{"compound": "Na6PoO5", "space_group": "I4mm", "method": "r2SCAN", "formation enthalpy [eV atom⁻¹]": -1.43}
{"compound": "Rb2NaBiAt6", "space_group": "Fm-3m", "method": "r2SCAN+rVV10", "formation enthalpy [eV atom⁻¹]": -0.93}
{"compound": "K2MgGeSe4", "space_group": "I-42m", "method": "rev-vdW-DF2", "formation enthalpy [eV atom⁻¹]": -0.99}
{"compound": "ordered Hf0.5Ti1.5Zr2N", "space_group": "Fmmm", "method": "optB86b-vdW", "remark": "doubtful: it includes the strain energy of another functional's geometry", "formation enthalpy [eV atom⁻¹]": -0.79}
{"compound": "Y3PdCu2", "space_group": "P4/mmm", "method": "r2SCAN", "formation enthalpy [eV atom⁻¹]": -0.44}
{"compound": "PdFe2Te4", "space_group": "C2/m", "method": "r2SCAN", "remark": "doubtful", "formation enthalpy [eV atom⁻¹]": -0.11}
{"compound": "CsBiGeS4", "space_group": "P21/c", "method": "rev-vdW-DF2", "formation enthalpy [eV atom⁻¹]": -0.71}
{"compound": "LaRhAsF", "space_group": "P4/nmm", "method": "vdW-DF3-opt2", "remark": "doubtful: it includes the strain energy of another functional's geometry", "formation enthalpy [eV atom⁻¹]": -2.08}
{"compound": "Sc3MgIn4", "space_group": "I4/mmm", "method": "r2SCAN", "formation enthalpy [eV atom⁻¹]": -0.47}
{"compound": "ScSbF6", "space_group": "Ama2", "method": "r2SCAN+rVV10", "formation enthalpy [eV atom⁻¹]": -3.34}
{"compound": "ordered Mg0.5Zn0.5SnAs2", "space_group": "I-4", "method": "r2SCAN+SOC", "formation enthalpy [eV atom⁻¹]": -0.33}
{"compound": "ZrPd", "space_group": "Cmcm", "experimental value": "ZrPd (Cm): formation enthalpy -122.6 kJ/mol (high-temperature mixing calorimetry at 1400 K)", "method": "PBE", "formation enthalpy [eV atom⁻¹]": -0.66}
{"compound": "Sr10Fe10O27", "space_group": "Pmm2", "method": "r2SCAN", "formation enthalpy [eV atom⁻¹]": -2.33}
{"compound": "ordered Cs0.25Rb0.5K0.25H", "space_group": "Cmmm", "method": "PET-OMat-S (machine-learned potential)", "formation enthalpy [eV atom⁻¹]": -0.18}
{"compound": "CaSb3Se6", "space_group": "P21/m", "method": "r2SCAN+rVV10", "formation enthalpy [eV atom⁻¹]": -0.63}
{"compound": "Rb3Zn4GaF12", "space_group": "I4mm", "method": "r2SCAN+rVV10", "formation enthalpy [eV atom⁻¹]": -2.69}
{"compound": "TaMoPt8", "space_group": "Cmmm", "method": "PBEsol", "formation enthalpy [eV atom⁻¹]": -0.31}
{"compound": "Ru2Al3", "space_group": "I4/mmm", "method": "r2SCAN", "formation enthalpy [eV atom⁻¹]": -0.77}
{"compound": "Sc2Ru4GaTl", "space_group": "P4/mmm", "method": "PET-MAD-S 1.6 (machine-learned potential)", "formation enthalpy [eV atom⁻¹]": -0.30}
{"compound": "Tl3Cd2VF9", "space_group": "P-3m1", "method": "r2SCAN+U", "formation enthalpy [eV atom⁻¹]": -2.38}
{"compound": "Y3Tl3S3TeSe2", "space_group": "Cm", "method": "MACE-MPA-0 (machine-learned potential)", "formation enthalpy [eV atom⁻¹]": -1.39}
{"compound": "La8Sb3AsTe4", "space_group": "R-3m", "method": "r2SCAN+rVV10", "formation enthalpy [eV atom⁻¹]": -1.76}
{"compound": "Rb3LaO3", "space_group": "Imma", "method": "r2SCAN", "formation enthalpy [eV atom⁻¹]": -2.04}
{"compound": "Nb2VRh", "space_group": "P4/mmm", "method": "HSE06", "remark": "doubtful: it includes the strain energy of another functional's geometry", "formation enthalpy [eV atom⁻¹]": -0.35}